Computed values

Calculations on Zn2SeTe in P-4m2 with DFT (LDA) yield a theoretical smallest valence-to-conduction band gap at the same k-point of 0.946 eV. Experimentally, ZnSe0.5Te0.5 (alloy, F-43m) has a band gap of 2.3 eV.
Calculations on O3-NaCoO2 in R-3m (+0.5% biaxial strain in the (0001) plane) with LDA (VWN) yield a conduction-band effective mass of 1.07 m_0.
Calculations on cubic rubidium sulfide with DFT-PBEsol (remark: doubtful) yield an orientationally averaged effective hole mass (harmonic average) of 2.512 m_0.
Calculations on zinc-blende gallium arsenide (under 8 GPa pressure) with DFT-PBEsol yield a mean atomic volume of 20.7 A^3/atom. Experimentally, GaAs (F-43m) at ambient pressure has a volume of 22.59 Å³/atom (diffraction).
With DFT (r2SCAN), we obtain for CaIn2 in P63/mmc a theoretical bandgap of 0.00 eV.
With a learned potential, which relaxed it where DFT didn't, we obtain for intermetallic Ca₁₃Pt₄ in Im-3, No. 204 an equilibrium volume predicted by a machine-learned interatomic potential of 36.22 A^3/atom, a formation energy (MLIP relaxation, no DFT) of -0.383 eV atom⁻¹ and an energy above the hull after geometry optimization with a machine-learning force field alone of 119 meV per atom.
Calculations on the silver gold tungsten selenide AgAuWSe₄ in I222, No. 23 with r2SCAN+rVV10 yield a ρ of 7.29 g/cc, an energy relative to the most stable decomposition products of 135 meV per atom and an E_coh of 3.93 eV atom⁻¹.
With DFT-PBE, we obtain for wurtzite GaP in P63mc a theoretical bandgap of 1.40 eV. In the lab, GaP (P63mc) shows a band gap of 2.19 eV (nanostructure, film, 10 K, photoluminescence excitation).
With DFT-PBEsol, we obtain for AlIn₂N₂Sb in I-4m2, No. 119 a ΔE_f of -0.29 eV atom⁻¹.
Calculations on the rubidium cerium bromide Rb₂CeBr₅ in Pnma, No. 62 with r2SCAN+U (remark: the magnetic order is undecided) yield a site magnetic moment (max.) of 1.00 μB, a saturation magnetization of 0.04 T and a lowest energy among non-FM spin configurations, referenced to FM of 0.0 meV per magnetic atom.
Calculations on the bismuth palladium sulfide BiPdS in P2₁3, No. 198 with isotropic Eliashberg theory in PBEsol yield an isotropic Eliashberg T_c of 0.3 K.
With DFT (r2SCAN), we obtain for SSeZr in P3m1, No. 156 a mean atomic volume of 25.4 A^3/atom.
With DFT (LDA), we obtain for F₂H₅P in P-42₁m, No. 113 (compare: mixture) a volume in the local-density approximation of 8.54 A^3/atom and a formation energy in the local density approximation of -0.973 eV atom⁻¹.
Calculations on GaF3·2H2O in C2/m with r2SCAN+rVV10 yield a ρ of 3.05 g/cc and an E_coh of 3.90 eV atom⁻¹.
With DFT (r2SCAN), we obtain for the indium aluminum oxide InAlO₃ in R3c, No. 161 an orientationally averaged effective hole mass (harmonic average) of 2.763 m_0.
With DFT (r2SCAN), we obtain for PaMg2 in R-3m a mean atomic volume of 24.4 A^3/atom.
Calculations on the calcium zirconium phosphide CaZr₃P₄ in R-3m, No. 166 with linear response in PBEsol yield a λ_ep of 0.41.
Calculations on BiAuS2 in R-3m with DFT (r2SCAN) yield a ρ of 8.97 g/cc, an energy relative to the most stable decomposition products of 227 meV per atom and an E_coh of 2.99 eV atom⁻¹.
Calculations on CsCaRu4As4 in P4/mmm with r2SCAN+rVV10 yield a net magnetic moment μ of 0.00 μB per atom.
With DFT (r2SCAN), we obtain for intermetallic HoMgCu₂Zn₂ in Imm2, No. 44 a ρ of 7.68 g/cc, an energy relative to the most stable decomposition products of 23 meV per atom and a DOS at E_F of 0.40 per eV per atom.
With DFT (r2SCAN), we obtain for GdTa2B6 in P63/mmc a rigidity modulus of 223 GPa and a modulus of elasticity of 509 GPa.
Calculations on ordered HfSe₀.₅S₁.₅ in R-3m, No. 166 with hybrid DFT (HSE06) yield a theoretical smallest direct band-gap energy E_g,dir of 1.38 eV.
Calculations on the cesium sodium zirconium oxide CsNaZrO₃ in I4mm, No. 107 with DFT (r2SCAN) (remark: without LO-TO splitting) yield an ω_max(Γ) of 708 cm^-1.
Calculations on the potassium copper selenide KCuSe in P6₃/mmc, No. 194 with DFT (r2SCAN) yield a theoretical bandgap of 0.61 eV.